WC-type VN by PBEsol+DMFT -> Sommerfeld coefficient γ 0.502 mJ/(mol K²); vs measured: VN (B1, Fm-3m): Sommerfeld coefficient = 8.6 mJ/(mol K²) (low-temperature specific heat)
FeCuSi (space group Cmcm), at 16 GPa by PBEsol+DMFT -> Sommerfeld coefficient γ 10.233 mJ/(mol K²)
Al4TiIr2 (space group R-3m), on the lattice of Ir2CuAl4 by PBEsol+DMFT -> Sommerfeld coefficient γ 5.705 mJ/(mol K²)
Mg2RuGa (space group P63/mmc) by PBEsol+DMFT -> Sommerfeld coefficient γ 4.280 mJ/(mol K²)
PtV7 (space group Im-3m) by PBEsol+DMFT -> Sommerfeld coefficient γ 18.328 mJ/(mol K²)
Ga3Co2Zr3 (space group P-62m) by PBEsol+DMFT -> Sommerfeld coefficient γ 12.632 mJ/(mol K²)
PtPdSb2 (space group P-3m1) by PBEsol+DMFT -> Sommerfeld coefficient γ 4.496 mJ/(mol K²)
ZrVAs (space group I4/mmm) by PBEsol+DMFT -> Sommerfeld coefficient γ 5.958 mJ/(mol K²)
Ga4V2Zr (space group I4/mmm) by PBEsol+DMFT -> Sommerfeld coefficient γ 6.377 mJ/(mol K²)
delafossite CoPdO2 (space group R-3m) by PBEsol+DMFT -> Sommerfeld coefficient γ 1.272 mJ/(mol K²); vs measured: Sommerfeld coefficient = 1.28 mJ/(mol K²)
Ni2PtCo3 (space group P3m1) by PBEsol+DMFT -> Sommerfeld coefficient γ 112.14 mJ/(mol K²)
CuCo5Ti2 (space group I4/mmm) by PBEsol+DMFT -> Sommerfeld coefficient γ 55.168 mJ/(mol K²)
NiCoFe2B4 (space group Amm2), +0.5% biaxial strain in the (010) plane by PBEsol+DMFT -> Sommerfeld coefficient γ 28.264 mJ/(mol K²)
V2Nb2S5Te3 (space group Pm) by PBEsol+DMFT -> Sommerfeld coefficient γ 51.18 mJ/(mol K²)
PtRhScCd (space group F-43m) by PBEsol+DMFT -> Sommerfeld coefficient γ 7.352 mJ/(mol K²)
CuRu2Hf (space group P4/mmm), at 4 GPa by PBEsol+DMFT -> Sommerfeld coefficient γ 14.200 mJ/(mol K²)
CsCl-type CoSi (space group Pm-3m), -4.5% biaxial strain in the (001) plane, other dimensions held by PBEsol+DMFT -> Sommerfeld coefficient γ 6.558 mJ/(mol K²); vs measured: unstrained CoSi (P213): Sommerfeld coefficient = 1.3 mJ/(mol K²)
Cu2Ba3O6(101) surface (space group I4/mmm), 3.8 Å film by PBEsol+DMFT -> Sommerfeld coefficient γ 49.65 mJ/(mol K²)
In6Ti (space group Fm-3m) by PBEsol+DMFT -> Sommerfeld coefficient γ 12.019 mJ/(mol K²)
1T-NbTe2 (space group P-3m1) by PBEsol+DMFT -> Sommerfeld coefficient γ 5.847 mJ/(mol K²); vs measured: NbTe2 (C2/m): Sommerfeld coefficient = 3 mJ/(mol K²)
V3Al (space group Pm-3n) by PBEsol+DMFT -> Sommerfeld coefficient γ 31.904 mJ/(mol K²)
Sn2PtNi (space group P-3m1) by PBEsol+DMFT -> Sommerfeld coefficient γ 4.548 mJ/(mol K²)
CoNiW2P4 (space group P-3m1), +3% shear strain between [0001] and [1-100] by PBEsol+DMFT -> Sommerfeld coefficient γ 7.392 mJ/(mol K²)
Pt3Ni4Cu (space group I4/mmm) by PBEsol+DMFT -> Sommerfeld coefficient γ 55.440 mJ/(mol K²)
L12 Ni3Pt(311) surface (space group Pm-3m), 4.3 Å film by PBEsol+DMFT -> Sommerfeld coefficient γ 124.08 mJ/(mol K²)
Ta7Ni6 (space group R-3m) by PBEsol+DMFT -> Sommerfeld coefficient γ 34.10 mJ/(mol K²)
InPdSb4 (space group P4/mmm) by PBEsol+DMFT -> Sommerfeld coefficient γ 6.408 mJ/(mol K²)
SrYRu2Si2 (space group P4mm), on the lattice of LaYRu2Si2 by PBEsol+DMFT -> Sommerfeld coefficient γ 11.514 mJ/(mol K²)
Al5Co6Ti (space group Cmmm) by PBEsol+DMFT -> Sommerfeld coefficient γ 27.56 mJ/(mol K²)
NbSi2C3 (space group Imm2) by PBEsol+DMFT -> Sommerfeld coefficient γ 6.282 mJ/(mol K²)
SnTaMoSe6 (space group P3m1) by PBEsol+DMFT -> Sommerfeld coefficient γ 7.812 mJ/(mol K²)
ordered FeGa0.2Al0.8(110) surface (space group P4/mmm), 6.0 Å film by PBEsol+DMFT -> Sommerfeld coefficient γ 27.30 mJ/(mol K²)